ordered ZrAs₀.₇₅P₀.₂₅ in R3̄m was studied in r2SCAN, where its formation energy per atom equals -1.34 eV per atom. LiMnCrF6 in P-31c was studied in r2SCAN + SOC, where its Cr orbital magnetic moment (spin quantization axis along c) equals -0.026 Bohr magnetons and its Cr orbital magnetic moment (spin quantization axis along [1 1̄ 0]) equals -0.025 Bohr magnetons. RuCu5Zn6 in Immm was studied in r2SCAN, where its Re(ε) at 633 nm equals -14 and its dielectric loss factor ε″ at 633 nm wavelength equals 17. ZrMn₄Si₂ in P4₂/mnm was studied in r2SCAN, where its ρ × λ (worst axis) equals 25.1 ×10⁻¹⁶ Ω m². P21212 Pd7Se4(100) on Fd-3m LaNi2(100) was studied in r2SCAN+rVV10, where its ideal work of separation equals 3.51 J/m², its closest atomic contact across the interface equals 2.40 angstrom and its contact potential difference (CPD) equals 2.45 eV. Within r2SCAN+D3(BJ)-ATM, YLu₃O₈ in Cm is found to have a CBM effective mass of 4.11 m_0. Ti₂C in Fd3̄m was studied in r2SCAN with the coupling to phonons, where its electronic heat capacity coefficient γel (r2SCAN functional) equals 3.22 mJ/(mol K²). The (001) surface of TaW2B in Pmmn was studied in r2SCAN, where its work function φ equals 4.22 eV. Fe3Ni12Pd in P4/mmm was studied in r2SCAN, where its net magnetic moment μ equals 1.14 μB/atom. Within r2SCAN+rVV10 with HSE06 band edges, Ca₂Ta₂O₇(110) [Fd3̄m] on a BaSnO₃(110) [Pm3̄m] substrate is found to have a VBO (Ca₂Ta₂O₇ relative to BaSnO₃) of 1.54 eV and a CBO (Ca₂Ta₂O₇ relative to BaSnO₃) of 2.67 eV. γ-CuBr in F-43m was studied in DD-RSH-CAM, where its bandgap calculated with the DD-RSH-CAM functional equals 3.79 eV. In the lab, it shows a band gap of 2.94 eV (cubic, 300 K, direct). Within r2SCAN+rVV10, Ba₃LaY₂Te₆ in C2/m is found to have a partial DOS of Ba 5d states at EF per eV and Ba atom of 0.55, a partial DOS of La 5d states at EF per eV and La atom of 1.14, a partial DOS of La 4f states at EF per eV and La atom of 0.17, a partial DOS of Y 4d states at EF per eV and Y atom of 1.02, a partial DOS of Te 5s states at EF per eV and Te atom of 0.003 and a partial DOS of Te 5p states at EF per eV and Te atom of 0.063. The (011) surface of NiAu2F8 in P21/c (ending in F over F, Au, F and F, from the bulk band edges) was studied in r2SCAN+U, where its conduction band minimum below the vacuum level equals 7.15 eV. Ca₂AgPaS₅ in Cmc2₁ was studied in r2SCAN+rVV10, where its occupied S 3p band center relative to the valence band maximum equals -2.09 eV. Within HSE06, Na₂Mo₃Te₃O₁₆ in C2 is found to have a calculated smallest direct gap of 3.80 eV, a calculated Eg (with SOC) of 3.68 eV and a calculated spin-orbit-corrected direct band-gap energy of 3.79 eV. Experimentally, Na2Mo3Te3O16 (C2) has a band gap of 2.95 eV. The (100) surface of β-MoB in Cmcm (6.3 Å film) was studied in AM05 (remark: doubtful: it includes the strain energy of another functional's geometry), where its specific surface energy equals 4.25 J/m². Within r2SCAN+rVV10, the InGaN₂(100) [Pmc2₁] [wurtzite (11-20)]/AlGaN₂(010) [Pmc2₁] [wurtzite (10-10)] interface, coincidence cell 2 is found to have an ideal work of separation of 1.50 J/m², a closest atomic contact across the interface of 1.96 angstrom and an interface dipole barrier of -0.163 eV. Within PBEsol, MnNiCu₂ in I4̄m2 is found to have an atomic volume of 11.4 A^3/atom. Within r2SCAN+rVV10, Sn₂Sb₂Te₅ in P3̄m1 is found to have a partial DOS of Sn 5s states at EF per eV and Sn atom of 0.017, a partial DOS of Sn 5p states at EF per eV and Sn atom of 0.024, a partial DOS of Sb 5s states at EF per eV and Sb atom of 0.003, a partial DOS of Sb 5p states at EF per eV and Sb atom of 0.14, a partial DOS of Te 5s states at EF per eV and Te atom of 0.006 and a partial DOS of Te 5p states at EF per eV and Te atom of 0.046. Within PBEsol, YHfFe₂CGe₂ in Cm is found to have an atomic volume of 14.6 A^3/atom. Within r2SCAN, LaYInAl in P4mm is found to have a number of 5s electrons per indium atom in filled states of 1.2, a centroid of the occupied In 5s PDOS (EF = 0) of -5.66 eV, a number of 5p electrons per indium atom in filled states of 2.1, a centroid of the occupied In 5p PDOS (EF = 0) of -1.91 eV, a number of 3p electrons per aluminum atom in filled states of 2.0 and a centroid of the occupied Al 3p PDOS (EF = 0) of -1.85 eV. monoclinic Gd₂MoO₆ was studied in r2SCAN, where its κ-weighted median phonon MFP (r2SCAN, BTE, 300 K) equals 26.4 nm and its four-phonon contribution to the total scattering rate of heat-carrying phonons at room temperature (BTE, r2SCAN) equals 5.0 %. Within r2SCAN, Zr₂Ru₆C in Fm3̄m is found to have a bulk modulus K of 260 GPa. Within r2SCAN, Cs₃V₅O₁₄ in P31m is found to have a number of 5p electrons per cesium atom in filled states of 6.0, an occupied Cs 5p band center relative to the valence band maximum of -5.81 eV, a number of 3d electrons per vanadium atom in filled states of 2.9, an occupied V 3d band center relative to the valence band maximum of -3.24 eV, a number of 2p electrons per oxygen atom in filled states of 4.8 and an occupied O 2p band center relative to the valence band maximum of -2.19 eV. Within r2SCAN, the 119Sn Mössbauer spectrum of Y₅Al₂Sn in I4/mcm is found to have a Sn isomer shift δ (vs. CaSnO₃ or SnO₂) of 1.70 mm/s, a quadrupole splitting ΔEQ of Sn of -0.12 mm/s, an EFG tensor eigenvalue Vzz for Sn of 1.39 ×10²¹ V/m² and an electric field gradient asymmetry η at the tin nucleus of 0.00. Within r2SCAN+rVV10, K₂TlBiI₆ in R3 is found to have an average K Bader charge of 0.84 e, an average Tl Bader charge of 0.60 e, an average Bi Bader charge of 1.21 e and an average I Bader charge of -0.58 e. Within r2SCAN+rVV10, La4GaTeS2 in P2/m is found to have a bandwidth of hyperbolic dispersion of 0.00 eV and an average interband dielectric loss factor ε″ over the 800–2500 nm band of 22. LiRh₄InGa₄ in P4/m was studied in r2SCAN+rVV10, where its bulk modulus K equals 158 GPa. The (100) face of ordered CdTe₀.₇₅S₀.₂₅ in Pmn2₁ (Cd-terminated, with 2 Te beneath, from the bulk band edges) was studied in r2SCAN+rVV10, where its valence band maximum below the vacuum level equals 5.60 eV. Within GW (G0W0 from r2SCAN), spinel CoCr2O4 in Fd-3m is found to have a calculated smallest direct gap of 2.74 eV, a calculated Eg (with SOC) of 2.68 eV, a VBM splitting between the two spin channels of 1.26 eV, an energy separation between the spin-up and spin-down conduction band minima of 0.33 eV, a QP renormalization factor Z_VBM of 0.66 and a quasiparticle weight at the conduction band minimum of 0.70. Measurements on it find a band gap of 2.5 eV (single crystal, 10 K, optical conductivity onset from reflectivity). Ca₂Au₃Ga₄Bi in P4̄m2 was studied in r2SCAN, where its average Ca Bader charge equals 1.45 e, its average Au Bader charge equals -1.22 e, its average Ga Bader charge equals 0.21 e and its average Bi Bader charge equals -0.08 e. Co4Al3Si in Im-3m was studied in LDA, where its net magnetic moment μ equals 0.11 μB/atom.